First-principles data

When Sc₂NiCu (Pm3̄m) is calculated with r²SCAN, the shear elastic modulus is 42 GPa and the Young's modulus is 111 GPa.
When ZnSe (R3m) is calculated with r²SCAN, the shear elastic modulus is 29.7 GPa, the Young's modulus is 77.4 GPa, the Poisson ratio (ν) is 0.30, the density is 5.27 g/cm³, the inverse volume compressibility is 65.0 GPa and the universal anisotropy index A^U is 0.26. Experiment gives ZnSe (F-43m) a shear modulus of 29.1 GPa, a Poisson's ratio of 0.28 (polycrystal, CVD) and a bulk modulus of 64.9 GPa (polycrystal, ultrasonic pulse-echo overlap). Experiment gives ZnSe (zincblende, F-43m) a Young's modulus of 67 GPa and a density of 5.27 g/cm³.
When Fe2CrTi3(PO4)6 (P1) is calculated with r2SCAN+U, the shear elastic modulus is 52.5 GPa, the Young's modulus is 140 GPa, the Poisson ratio (ν) is 0.33, the density is 3.32 g/cm³, the inverse volume compressibility is 140 GPa and the universal anisotropy index A^U is 0.36.
We ran r²SCAN on Mg4ScNb3N8 (R-3m) and found that its shear elastic modulus is 153 GPa, its Young's modulus is 371 GPa, its Poisson ratio (ν) is 0.21, its density is 5.25 g/cm³, its inverse volume compressibility is 212 GPa and its universal anisotropy index A^U is 0.22.
We ran r2SCAN+rVV10 on C6H11Cl13N2Zn6 (C2) and found that its shear elastic modulus is 5.7 GPa, its Young's modulus is 14.8 GPa, its Poisson ratio (ν) is 0.31, its density is 2.53 g/cm³, its inverse volume compressibility is 12.8 GPa and its universal anisotropy index A^U is 0.59.
When Mg2MoO4(SeO3) (P21) is calculated with r²SCAN, the shear elastic modulus is 28.2 GPa, the Young's modulus is 71.9 GPa, the Poisson ratio (ν) is 0.27, the density is 3.66 g/cm³, the inverse volume compressibility is 46.5 GPa and the universal anisotropy index A^U is 1.3.
We ran r²SCAN on In3Ga5O12 (Ia-3d) and found that its shear elastic modulus is 74.3 GPa, its Young's modulus is 194 GPa, its Poisson ratio (ν) is 0.31, its density is 6.62 g/cm³, its inverse volume compressibility is 169 GPa and its universal anisotropy index A^U is 0.04.
When YSc5In3 (P63/mcm) is calculated with r²SCAN, the shear elastic modulus is 41.3 GPa, the Young's modulus is 103 GPa, the Poisson ratio (ν) is 0.24, the density is 5.07 g/cm³, the inverse volume compressibility is 66.5 GPa and the universal anisotropy index A^U is 0.17.
We ran r2SCAN+rVV10 on Hf₂Bi (C2/m) and found that its shear elastic modulus is 56 GPa and its Young's modulus is 143 GPa.
We ran r²SCAN on SrCaMg₂In₂ (P3̄m1) and found that its shear elastic modulus is 26.1 GPa, its Young's modulus is 62.1 GPa, its Poisson ratio (ν) is 0.19, its density is 3.86 g/cm³, its inverse volume compressibility is 31.7 GPa and its universal anisotropy index A^U is 0.54.
When Cs₂Zn(SO₄)₂·6H₂O (P2₁/c) is calculated with r²SCAN, the shear elastic modulus is 9.5 GPa, the Young's modulus is 25.5 GPa, the Poisson ratio (ν) is 0.34, the density is 2.90 g/cm³, the inverse volume compressibility is 26.9 GPa and the universal anisotropy index A^U is 0.96. Experimentally, it has a density of 2.8753 g/cm³ (293 K).
We ran r²SCAN on La₂PdAu₂ (C2/m) and found that its shear elastic modulus is 18.2 GPa, its Young's modulus is 50.0 GPa, its Poisson ratio (ν) is 0.37, its density is 10.3 g/cm³, its inverse volume compressibility is 58.2 GPa and its universal anisotropy index A^U is 1.3.